First-principles data

Compound; Space group; System; Functional; Result; experiment
HfSn2SiO8; Cmm2; -; PET-OMAD-S (machine-learned potential); "softest optical mode frequency at q = 0 (negative if unstable) 97.34 cm-1; isotropically averaged linear thermal expansion coefficient (TEC) at 300 K 4.085 ppm/°C; heat-capacity-weighted average of the mode Grüneisen parameters at 300 K 0.952; constant-pressure heat capacity (Cp) at 300 K 218.9 J/(mol K); standard entropy at 298.15 K 202.2 J/(mol K)"; -
GaY2Ag; Fm-3m; -; PET-OMAD-S (machine-learned potential); "softest optical mode frequency at q = 0 (negative if unstable) 81.11 cm-1; isotropically averaged linear thermal expansion coefficient (TEC) at 300 K 15.47 ppm/°C; heat-capacity-weighted average of the mode Grüneisen parameters at 300 K 1.740; constant-pressure heat capacity (Cp) at 300 K 99.68 J/(mol K); standard entropy at 298.15 K 175.88 J/(mol K)"; -
wurtzite ZnSe; P63mc; at 4 GPa; DFT-PBEsol; "softest optical mode frequency at q = 0 (negative if unstable) 42.36 cm-1; isotropically averaged linear thermal expansion coefficient (TEC) at 300 K 4.005 ppm/°C; in-plane (⊥ c) coefficient of linear thermal expansion at 300 K 4.166 ppm/°C; CTE ∥ c at 300 K 3.683 ppm/°C; heat-capacity-weighted average of the mode Grüneisen parameters at 300 K 0.540; constant-pressure heat capacity (Cp) at 300 K 46.96 J/(mol K)"; "ZnSe (F-43m) at ambient pressure: linear thermal expansion coefficient = 7.57 10⁻⁶/K (CVD material), linear thermal expansion coefficient = 7 10⁻⁶/K (298 K, approximate value), heat capacity = 50.6 J/(mol K) (300 K); ZnSe (zincblende, F-43m) at ambient pressure: linear thermal expansion coefficient = 7.7 10⁻⁶/K (300 K), Grüneisen parameter = 0 (low-temperature limit, from thermal expansion)"
CdHf3N4; Pm-3m; -; DFT-r2SCAN; "softest optical mode frequency at q = 0 (negative if unstable) 117.2 cm-1; isotropically averaged linear thermal expansion coefficient (TEC) at 300 K 7.131 ppm/°C; heat-capacity-weighted average of the mode Grüneisen parameters at 300 K 1.957; constant-pressure heat capacity (Cp) at 300 K 163.76 J/(mol K); standard entropy at 298.15 K 184.96 J/(mol K)"; -
Ag2AuIn; P4/mmm; -; DFT-PBEsol; "softest optical mode frequency at q = 0 (negative if unstable) 75.10 cm-1; isotropically averaged linear thermal expansion coefficient (TEC) at 300 K 19.62 ppm/°C; heat-capacity-weighted average of the mode Grüneisen parameters at 300 K 2.913; constant-pressure heat capacity (Cp) at 300 K 103.72 J/(mol K); standard entropy at 298.15 K 186.76 J/(mol K)"; -
MgTi3N; Pm-3m; -; PET-OMAD-S (machine-learned potential); "softest optical mode frequency at q = 0 (negative if unstable) 210.8 cm-1; isotropically averaged linear thermal expansion coefficient (TEC) at 300 K 6.247 ppm/°C; heat-capacity-weighted average of the mode Grüneisen parameters at 300 K 1.080; constant-pressure heat capacity (Cp) at 300 K 104.95 J/(mol K); standard entropy at 298.15 K 111.35 J/(mol K)"; -
GaAl3P3As; Pm; -; DFT-r2SCAN; "softest optical mode frequency at q = 0 (negative if unstable) 89.51 cm-1; isotropically averaged linear thermal expansion coefficient (TEC) at 300 K 4.208 ppm/°C; heat-capacity-weighted average of the mode Grüneisen parameters at 300 K 0.653; constant-pressure heat capacity (Cp) at 300 K 169.60 J/(mol K); standard entropy at 298.15 K 182.40 J/(mol K)"; -
WPt3; P4/mmm; -; PET-OMAD-S (machine-learned potential); "softest optical mode frequency at q = 0 (negative if unstable) 75.14 cm-1; isotropically averaged linear thermal expansion coefficient (TEC) at 300 K 7.424 ppm/°C; heat-capacity-weighted average of the mode Grüneisen parameters at 300 K 2.323; constant-pressure heat capacity (Cp) at 300 K 97.96 J/(mol K); standard entropy at 298.15 K 153.64 J/(mol K)"; -
pyrite-type SnO2; Pa-3; -; DFT-r2SCAN; "softest optical mode frequency at q = 0 (negative if unstable) 109.8 cm-1; isotropically averaged linear thermal expansion coefficient (TEC) at 300 K 4.645 ppm/°C; heat-capacity-weighted average of the mode Grüneisen parameters at 300 K 1.156; constant-pressure heat capacity (Cp) at 300 K 55.65 J/(mol K); standard entropy at 298.15 K 52.38 J/(mol K)"; "SnO2 (P42/mnm): Grüneisen parameter = 0.88, standard entropy = 49 J/(mol K) (298 K); SnO2 (tetragonal, P42/mnm): linear thermal expansion coefficient = 4 10⁻⁶/K, heat capacity = 52.6 J/(mol K) (298 K)"
GeSi5; P3m1; -; PET-OMAD-S (machine-learned potential); "softest optical mode frequency at q = 0 (negative if unstable) 76.97 cm-1; isotropically averaged linear thermal expansion coefficient (TEC) at 300 K 2.171 ppm/°C; in-plane (⊥ c) coefficient of linear thermal expansion at 300 K 2.200 ppm/°C; CTE ∥ c at 300 K 2.112 ppm/°C; heat-capacity-weighted average of the mode Grüneisen parameters at 300 K 0.327; constant-pressure heat capacity (Cp) at 300 K 123.78 J/(mol K)"; -
CaLaAgCu; F-43m; -; DFT-PBEsol; "softest optical mode frequency at q = 0 (negative if unstable) 60.73 cm-1; isotropically averaged linear thermal expansion coefficient (TEC) at 300 K 15.56 ppm/°C; heat-capacity-weighted average of the mode Grüneisen parameters at 300 K 1.439; constant-pressure heat capacity (Cp) at 300 K 101.56 J/(mol K); standard entropy at 298.15 K 186.64 J/(mol K)"; -
B20 RhSi; P213; -; PET-OMAD-S (machine-learned potential); "softest optical mode frequency at q = 0 (negative if unstable) 94.08 cm-1; isotropically averaged linear thermal expansion coefficient (TEC) at 300 K 10.16 ppm/°C; heat-capacity-weighted average of the mode Grüneisen parameters at 300 K 2.388; constant-pressure heat capacity (Cp) at 300 K 45.64 J/(mol K); standard entropy at 298.15 K 52.50 J/(mol K)"; -
Al2B4N5Sb; R3; -; DFT-PBEsol; "softest optical mode frequency at q = 0 (negative if unstable) 182.2 cm-1; relative permittivity ε_r (electronic contribution, averaged over directions) 6.648; isotropically averaged linear thermal expansion coefficient (TEC) at 300 K 4.458 ppm/°C; heat-capacity-weighted average of the mode Grüneisen parameters at 300 K 0.903; constant-pressure heat capacity (Cp) at 300 K 172.8 J/(mol K); standard entropy at 298.15 K 122.4 J/(mol K)"; -
InGaAlSb3; Cm; -; DFT-PBEsol; "softest optical mode frequency at q = 0 (negative if unstable) 44.66 cm-1; isotropically averaged linear thermal expansion coefficient (TEC) at 300 K 4.533 ppm/°C; heat-capacity-weighted average of the mode Grüneisen parameters at 300 K 0.524; constant-pressure heat capacity (Cp) at 300 K 141.84 J/(mol K); standard entropy at 298.15 K 235.38 J/(mol K)"; -
LaNi2P2; I4/mmm; -; PET-OMAD-S (machine-learned potential); "softest optical mode frequency at q = 0 (negative if unstable) 78.75 cm-1; isotropically averaged linear thermal expansion coefficient (TEC) at 300 K 18.12 ppm/°C; heat-capacity-weighted average of the mode Grüneisen parameters at 300 K 2.405; constant-pressure heat capacity (Cp) at 300 K 119.50 J/(mol K); standard entropy at 298.15 K 155.70 J/(mol K)"; -
PbF2; Fm-3m; -; DFT-PBEsol; "softest optical mode frequency at q = 0 (negative if unstable) 113.7 cm-1; isotropically averaged linear thermal expansion coefficient (TEC) at 300 K 25.80 ppm/°C; heat-capacity-weighted average of the mode Grüneisen parameters at 300 K 2.609; constant-pressure heat capacity (Cp) at 300 K 75.12 J/(mol K); standard entropy at 298.15 K 110.64 J/(mol K)"; linear thermal expansion coefficient = 25.4 10⁻⁶/K (295 K, X-ray diffraction), Grüneisen parameter = 2.08 (fluorite, thermal expansion data), heat capacity = 73.8 J/(mol K) (cubic, 282 K), standard entropy = 114.4 J/(mol K) (beta, 298.15 K)